Computed values

r2SCAN with HSE06 band edges gives a Mg2Cu contact to Si (111) (remark: this method failed its lab check) an n-type Schottky barrier of 0.64 eV and a p-type Schottky barrier of 0.48 eV. r2SCAN gives rhombohedral CdMg2S4Zn (space group R3m) a softest optical mode frequency at q = 0 (negative if unstable) of 69.24 cm⁻¹, an ε∞ (isotropic average) of 6.334 and a direction-averaged n(0) of 2.517. r2SCAN predicts that trigonal GaGeO3 (space group P-31m) has an electron polaron coupling constant α of 1.21, an e⁻ polaron binding energy of 90 meV, a conduction-band polaron mass of 0.37 m0, an αh of 2.21, an Eb (hole polaron) of 169 meV and a h⁺ polaron eff. mass of 1.5 m0. r2SCAN+rVV10 with HSE06 band edges gives a Ge (111) (Fd-3m)/C (111) (Fd-3m) junction, fit 2 a conduction-band edge of Ge above that of C of -2.93 eV. r2SCAN gives tetragonal In5Rh2Zn (space group P42/m) a minimum rhodium–zinc bond distance d_min of 2.59 Å and a minimum rhodium–indium bond distance d_min of 2.62 Å. r2SCAN predicts that a pair made of O at an interstitial site and an O dopant on a N site in β-silicon nitride (space group P63/m) has a binding energy for (O_N-O_i)× from O_N• + O_i′ (energy cost of separating the pair) of 2.26 eV. r2SCAN+rVV10 predicts that BaMoO4 (101) (I41/a) covered by TiO2 (101) (P42/mnm) has an interfacial work of separation of 0.85 J/m^2, a minimum interfacial distance of 1.94 Å and an interface dipole (ID) of 2.26 eV. r2SCAN gives tetragonal CoMnSn4 (space group I422) an average energy of a set of vacancies of 0.83 eV. r2SCAN gives monoclinic IrTa (space group P21/m) a density of states at the Fermi energy of 0.57 per eV per atom. r2SCAN gives orthorhombic gadolinium tritelluride (space group Cmcm) a magnetic moment of 0.0 Bohr magnetons per atom. r2SCAN + SOC gives triclinic copper antimony disulfide (space group P-1) a valence-band spin splitting of 0.00 meV, a k-linear spin-splitting coefficient of the valence band of 0.00 eV Å, a magnitude of the conduction-band spin splitting of 0.00 meV and a spin-splitting strength α in the conduction band of 0.00 eV Å. PBEsol predicts that tetragonal Al2GaInN4 (space group P-42m) has an E_f of -0.9 eV/atom. r2SCAN gives orthorhombic AuInPd3 (space group Cmcm) a DOS at EF with SOC of 0.41 per eV per atom. r2SCAN gives monoclinic Cm2OS2 (space group P21/c) a computed band gap in the presence of spin-orbit coupling of 2.50 eV. r2SCAN+rVV10 gives monoclinic C17H17NO (space group P21) a computed electronic band gap of 3.0 eV. r2SCAN gives monoclinic MnRh2Se2Te2 (space group C2/m) a 46 component of the elastic stiffness tensor in Voigt notation of -0.1 GPa. r2SCAN predicts that tetragonal AlGaLaPt2 (space group I-4m2) has a volume per atom of 20 Å³ per atom. HSE06 predicts that trigonal La5Nd3O12 (space group P3m1) (remark: 4f levels left out) has a computed minimum direct energy gap of 5.43 eV and a computed band gap in the presence of spin-orbit coupling of 5.23 eV. optB88-vdW predicts that a (110) slab of tetragonal GaHf2Nb (space group P4/mmm) (film thickness 12.1 Å) has a vacuum work function of 4.5 eV. r2SCAN+rVV10 predicts that tetragonal K2Te4TlV (space group I-42m) has a conduction-band effective mass parallel to the ab plane of 1.7 m0 and an electron effective mass along [001] of 0.83 m0. r2SCAN + SOC predicts that BaPdH2Cl8 (space group P-1) has a valence-band spin splitting of 0.00 meV, a k-linear spin-splitting coefficient of the valence band of 0.00 eV Å, a magnitude of the conduction-band spin splitting of 0.00 meV and a spin-splitting strength α in the conduction band of 0.00 eV Å. r2SCAN+rVV10 predicts that orthorhombic AgCaCl4Na (space group Imma) has an energy above hull (E_hull) of 32 meV/atom, an atomization energy per atom of 3.66 eV/atom and a mass density of 2.90 g cm⁻³. HSE06 gives a chemically disordered alloy of (V0.25Cr0.75)2WO6 (space group P42/mnm) a computed electronic band gap of 2.1 eV. r2SCAN gives tetragonal LaPd3Sc2 (space group P4/mmm) an absorptive part of the interband relative permittivity at 0.5 eV of 44, an absorptive part of the interband relative permittivity at 0.75 eV of 29, an absorptive part of the interband relative permittivity at 1 eV of 27, an absorptive part of the interband relative permittivity at 1.25 eV of 24, an absorptive part of the interband relative permittivity at 1.5 eV of 19 and an absorptive part of the interband relative permittivity at 2 eV of 11. r2SCAN gives monoclinic As2BaInO8 (space group C2/m) an absolute value of eQV_zz/h at the indium nucleus of 69.8 MHz, a highest pure quadrupole resonance frequency of indium of 11.5 MHz, a main component Vzz of the EFG tensor at As of 5.80 ×10²¹ V/m², an As quadrupolar asymmetry parameter ηQ of 0.81, an absolute value of eQV_zz/h at the arsenic nucleus of 43.7 MHz and a highest pure quadrupole resonance frequency of arsenic of 24.1 MHz. r2SCAN gives tetragonal Fe5NiSi2 (space group P-4m2) a volume-normalized absorption cross section of a small nanosphere in water (400–700 nm) of 16 μm²/μm³ and a volume-normalized absorption cross section of a small nanosphere in water (700–1350 nm) of 6.5 μm²/μm³. r2SCAN+rVV10 predicts that FeVTe2 (space group Pmna) has a magnetic moment of 0.0 Bohr magnetons per atom. r2SCAN+rVV10 predicts that monoclinic Al3BN4 (space group Cm) has an E_f of -1.4 eV/atom. r2SCAN+U gives monoclinic La4Mn5O22Si4 (space group C2/m) a ⟨V_Bader⟩(La) of 17.9 Å3, a ⟨V_Bader⟩(Mn) of 7.8 Å3, a ⟨V_Bader⟩(Si) of 2.8 Å3 and a ⟨V_Bader⟩(O) of 13.5 Å3. HSE06 + SOC gives monoclinic As2SSe2 (space group C2/m) a Seebeck coefficient at zero doping and 600 K with 1/τ(E) ∝ DOS(E) of -943 μV K⁻¹ and a Seebeck coefficient at zero doping and 900 K with 1/τ(E) ∝ DOS(E) of -633 μV K⁻¹. PBEsol predicts that triclinic BiMnO5V (space group P1) has a computed widest band gap in the vicinity of the Fermi level of 0.924 eV and a computed HOMO-LUMO gap of 0.924 eV. Experiment gives BiMnO5V (P-1) a band gap of 1.8 eV (powder, diffuse reflectance). PBEsol gives monoclinic Cl4InSeTa (space group C2) a softest optical mode frequency at q = 0 (negative if unstable) of 25.32 cm⁻¹, an ε∞ (isotropic average) of 5.459 and a direction-averaged n(0) of 2.337.